Calculated properties

crystal & symmetry & system & functional & result & expt. \\
\hline
Rh$_2$GeAs & #31 & - & r2SCAN meta-GGA & field gradient Vzz (Ge) 8.94 ×10²¹ V/m²; field gradient's asymmetry (Ge) 0.89; quadrupole coupling size (Ge) 42.4 MHz; highest NQR line (Ge) 6.58 MHz; field gradient Vzz (As) -8.65 ×10²¹ V/m²; field gradient's asymmetry (As) 0.73 & - \\
YAg2InS4 & Imma & - & r2SCAN meta-GGA & electron mass (along a) 0.25 m_e; electron mass (along c) 0.29 m_e; electron mass (along b) 0.38 m_e & - \\
AuAgP$_3$ & #12 & - & r2SCAN meta-GGA & rms displacement at 298 K (Ag, a) 0.131 Å; rms displacement at 298 K (Ag, b) 0.133 Å; rms displacement at 298 K (Ag, c) 0.165 Å; rms displacement at 298 K (Au, a) 0.088 Å; rms displacement at 298 K (Au, b) 0.122 Å; rms displacement at 298 K (Au, c) 0.113 Å & - \\
AgPdLa & #62 & - & r2SCAN meta-GGA & reflectance (450 nm) 40 %; reflectance (550 nm) 45 %; reflectance (633 nm) 47 %; reflectance (650 nm) 48 % & - \\
Os$_2$Re$_2$ZrY (0001) & #156 & - & r2SCAN meta-GGA & surface energy 2.25 J/m2 & - \\
C13H9CdNO4 & C2/c & - & HSE06 hybrid DFT & calculated band gap 4.62 eV & - \\
CdAg$_4$Ge$_2$S$_7$ & #9 & - & r2SCAN meta-GGA & electrons per atom (filled shells, Ag 4d) 9.8; band centre from the valence band top (filled shells, Ag 4d) -2.95 eV; electrons per atom (filled shells, Cd 4d) 10; band centre from the valence band top (filled shells, Cd 4d) -8.39 eV; electrons per atom (filled shells, Ge 4s) 1.2; band centre from the valence band top (filled shells, Ge 4s) -10.49 eV & - \\
In$_5$La$_4$Ba & #123 & - & r2SCAN meta-GGA & states at the Fermi level per eV per atom of its element (Ba 5d) 0.75; states at the Fermi level per eV per atom of its element (La 5d) 0.66; states at the Fermi level per eV per atom of its element (La 4f) 0.062; states at the Fermi level per eV per atom of its element (In 5s) 0.040; states at the Fermi level per eV per atom of its element (In 5p) 0.30 & - \\
Al$_3$IrSr & #74 & - & r2SCAN meta-GGA & colour CIELAB (L*) 74; colour CIELAB (a*) 2; colour CIELAB (b*) -1; colour CIELAB (C*) 2 & - \\
Pd$_2$B(010) deposited on MgO(100) & - & - & r2SCAN+rVV10 & shortest distance across 2.37 Å; interface dipole 1.30 eV & - \\
MnCo2Ge & Fm-3m & - & r2SCAN meta-GGA & volume 11.5 Å³/atom & - \\
Ti$_2$Co$_4$CuRh & #123 & at 2.5 GPa & DFT (PBEsol) & net magnetic moment 0.11 μB/atom & - \\
high cristobalite (SiO$_2$) & - & - & DFT-LDA & volume 16.8 Å³/atom & volume = 15.04 Å³/atom (diffraction) \\
Mn$_5$V$_4$ & #139 & - & r2SCAN meta-GGA & volume 11.6 Å³/atom & - \\
Sc3MnGa2 & Cmmm & - & r2SCAN meta-GGA & nearest neighbours (Sc–Ga) 2.82 Å; nearest neighbours (Sc–Mn) 2.90 Å & - \\
Na$_3$N & #221 & - & HISS & lowest optical phonon at the zone centre (negative if imaginary) 106.6 cm⁻¹ & - \\
Tl$_3$HSe$_2$O$_8$ & #12 & - & r2SCAN meta-GGA & electron density of states mass 3.0 m_e; effective density of conduction states at 300 K 1.3e+20 per cm³; distance to the next conduction band 0.09 eV; hole mass 2.7 m_e; hole density of states mass 8.0 m_e; effective density of valence states at 300 K 5.7e+20 per cm³ & - \\
MgCaSrP$_2$ & #36 & - & r2SCAN+rVV10 & energy above hull 0.0 meV/atom; cohesive energy 3.89 eV/atom; density 2.89 g/cm³ & - \\
ZrHf$_2$CN & #160 & - & r2SCAN meta-GGA & resistivity times mean free path, ρλ (along c) 17.00 10⁻¹⁶ Ω m² & - \\
Al$_2$In$_3$N$_2$P$_3$ (11$\bar{2}$0) & #160 & film 3.8 angstroms in thickness & HSE06 hybrid DFT & surface ionization energy 6.21 eV & - \\
MgTe$_2$(100) deposited on BaSe(100) & - & - & r2SCAN+rVV10 & work of separation 0.344 J/m²; shortest distance across 3.06 Å; interface dipole 0.755 eV & - \\
AuCu3-type Sn$_3$U & - & - & r2SCAN meta-GGA & field gradient Vzz (Sn) 18.9 ×10²¹ V/m²; field gradient's asymmetry (Sn) 0.00 & - \\
Hg$_2$PbCs$_2$Te$_4$ & #12 & - & r2SCAN+rVV10 shifted to the HSE06 gap & refractive index at long wavelengths 2.90; electronic permittivity 8.41; refractive index at 589 nm 3.54; birefringence at long wavelengths 0.276; birefringence at 589 nm 0.566; onset of direct absorption at 1 per μm 1.48 eV & - \\
Ta5Mo2 & C2/m & - & r2SCAN meta-GGA & formation energy -0.10 eV/atom & - \\